Measured properties

SrAlH5 (Pbcm, 28 atoms per cell, diffraction) | experimental | volume of the conventional unit cell 293.6 Å³
Ge (Fd-3m, 8 atoms per cell, powder XRD) | experimental | volume of the conventional unit cell 180.9 Å³
SrAg2Sn2 (I4/mmm, 10 atoms per cell, single crystal, single-crystal X-ray diffraction) | experimental | volume of the conventional unit cell 255.8 Å³
LaHg2 (P-3m1, 3 atoms per cell, diffraction) | experimental | volume of the conventional unit cell 77.77 Å³
ZnS (P63mc, 8 atoms per cell, diffraction) | experimental | volume of the conventional unit cell 158.4 Å³
Ti2Cs(PO4)3 (rhombohedral, R-3c, hexagonal axes, Z = 6) | experimental | volume of the conventional unit cell 1427 Å³
Tl2Ba2CaCu2O8 (Bi2212 type, I4/mmm, Z = 2) | experimental | volume of the conventional unit cell 437.9 Å³
AuCd (β, bcc, Pm-3m, Z = 1, phase stable above 100 °C) | experimental | volume of the conventional unit cell 36.33 Å³
Ti2GaC (P63/mmc, 8 atoms per cell, single crystal, X-ray diffraction) | experimental | volume of the conventional unit cell 108.2 Å³
CsDyS2 (R-3m, hexagonal axes, 12 atoms per cell) | experimental | volume of the conventional unit cell 342.4 Å³
CrMnAs (Cu2Sb type, P4/nmm, Z = 2) | experimental | volume of the conventional unit cell 94.54 Å³
TmNi2P2 (I4/mmm, Z = 2) | experimental | volume of the conventional unit cell 136.1 Å³
C10H8N2O (P-1, Z = 2, 294 K, diffraction) | experimental | volume of the conventional unit cell 450 Å³
V (Im-3m, 2 atoms per cell, diffraction) | experimental | volume of the conventional unit cell 27.65 Å³
C8H8Cl2CoN2S2 (C2/c, Z = 4, 293 K, diffraction) | experimental | volume of the conventional unit cell 1193 Å³
InPt3 (Pm-3m, Z = 1, diffraction) | experimental | volume of the conventional unit cell 63.43 Å³
CsEr2Cu3Se5 (Cmcm, Z = 4, diffraction) | experimental | volume of the conventional unit cell 1037 Å³
BaNdCo2O5 (Pmmm, Z = 1, diffraction) | experimental | volume of the conventional unit cell 117.3 Å³
NiSb2O6 (trirutile, P42/mnm, Z = 2) | experimental | volume of the conventional unit cell 196.8 Å³
NaUO4 (R-3m, hexagonal axes, Z = 3, diffraction) | experimental | volume of the conventional unit cell 239.1 Å³
Cu3BPd3 (Fd-3m, 112 atoms per cell, 293 K, diffraction) | experimental | volume of the conventional unit cell 1381 Å³
TbAl2Pd5 (I4/mmm, 16 atoms per cell, polycrystal, Guinier powder X-ray diffraction) | experimental | volume of the conventional unit cell 248.5 Å³
C18H20CuN2O4 (P-1, Z = 1, 100 K, diffraction) | experimental | volume of the conventional unit cell 406.1 Å³
ZnCu2SnSe4 (I-4, Z = 2, 300 K, powder XRD) | experimental | volume of the conventional unit cell 368.1 Å³
CaAl2Ge2 (P-3m1, 5 atoms per cell, 293 K, diffraction) | experimental | volume of the conventional unit cell 108.4 Å³
Mg2Pr (Cu2Mg type, Fd-3m, Z = 8) | experimental | volume of the conventional unit cell 656 Å³
C16H10HgN4O2 (P-1, Z = 1, 85 K, diffraction) | experimental | volume of the conventional unit cell 344.4 Å³
Sr2CoClO3 (P4/nmm, Z = 2, diffraction) | experimental | volume of the conventional unit cell 213 Å³
SiO2 (P41212, Z = 4, diffraction) | experimental | volume of the conventional unit cell 172.2 Å³
CuS (P63/mmc, 12 atoms per cell, diffraction) | experimental | volume of the conventional unit cell 205.1 Å³
CoZr2 (I4/mcm, Z = 4, polycrystal, powder XRD) | experimental | volume of the conventional unit cell 222.8 Å³
NiSn (NiAs type, P63/mmc, Z = 2) | experimental | volume of the conventional unit cell 75.06 Å³